First-principles data

r2SCAN+rVV10 gives trigonal Bi2I10Sn5 (#164) a mass per unit volume of 5.53 g/cc, an energy relative to competing phases of 13 meV per atom and an E_coh of 2.62 eV atom⁻¹. r2SCAN+D3 predicts that GdCuS2 (P21/c) has a magnetization M of 0.00 μB per atom. a fit to the RPA's screening (on r2SCAN's bands) predicts that orthorhombic Mg3S2Te (#36) has a screening parameter μ of 1.15 Å⁻¹. LDA gives 2H-S2Sn (at 3 GPa) (remark: without LO-TO splitting) a highest-frequency Γ mode without LO–TO splitting of 335 cm^-1. Experiment gives S2Sn (P-3m1) at ambient pressure a highest zone-centre phonon of 339 cm⁻¹ (single crystal, room-temperature far-infrared reflectivity). LDA gives a sheet of skippenite (Bi2Se2Te) (1 layer) an energy of cleavage of 0.32 J/m2. CHGNet 0.3.0+D3(BJ) (machine-learned potential) predicts that a sheet of SnO (Pmn21) (4 layers) has an energy of cleavage of 0.35 J/m2. r²SCAN gives tetragonal GdH5Mo2Nb2 (#139) a mass per unit volume of 8.28 g/cc, an E_coh of 4.25 eV atom⁻¹ and a density of states at the Fermi level of 0.40 per eV per atom. PW91 gives cubic ordered Zr0.25Ti0.75N (#221) a ΔEf of -1.72 eV atom⁻¹.